DFT results

When Sr2Pt in P-62m, hexagonal is calculated with r2SCAN meta-GGA, the average volume per atom is 30.9 Å3/atom.

We ran DFT (PBEsol) on Ti2Pd3Au4 in C2/m, monoclinic and found that its average volume per atom is 15.6 Å3/atom.

We ran DFT (PBEsol) on Ga3B4P7 in I-4m2 and found that its average volume per atom is 14.9 Å3/atom.

When a random solid solution of Al0.933Ru0.067As in F-43m, cubic is calculated with r2SCAN meta-GGA, the average volume per atom is 22.8 Å3/atom.

When Cs2Al2Se3S in Pm, monoclinic is calculated with rev-vdW-DF2, the average volume per atom is 37.5 Å3/atom.

We ran r2SCAN meta-GGA on La4Ni2Ag3 in P2/m, monoclinic and found that its average volume per atom is 24.3 Å3/atom.

We ran r2SCAN meta-GGA on Hf5Si4 in P41212, tetragonal and found that its average volume per atom is 17.7 Å3/atom.

When NiPd2Pt6 in C2/m, monoclinic is calculated with r2SCAN meta-GGA, the average volume per atom is 14.8 Å3/atom.

When RbC8 in Fddd is calculated with r2SCAN+rVV10, the average volume per atom is 13.2 Å3/atom.

When Rb2CdZrO4 in I-4, tetragonal is calculated with r2SCAN meta-GGA, the average volume per atom is 20.0 Å3/atom.

When Ta3NbCr2 in P4/mmm, tetragonal is calculated with DFT-LDA, the average volume per atom is 15.1 Å3/atom.

When kesterite Cu2ZnSiTe4 is calculated with r2SCAN+rVV10, the average volume per atom is 26.2 Å3/atom.

We ran r2SCAN+rVV10 on CuPS in Pnma, orthorhombic and found that its average volume per atom is 17.1 Å3/atom.

We ran rev-vdW-DF2 on Sn3HfSSe7 in Cm, monoclinic and found that its average volume per atom is 26.4 Å3/atom.

We ran PET-MAD-S 1.6 (machine-learned potential) on Ag3In in Pmm2 and found that its average volume per atom is 18.5 Å3/atom. Experiment gives Ag3In (Pm-3m) a volume of 17.79 Å³/atom (diffraction).

When Bi2MgIrO6 in P21/c, monoclinic is calculated with r2SCAN meta-GGA, the average volume per atom is 12.5 Å3/atom.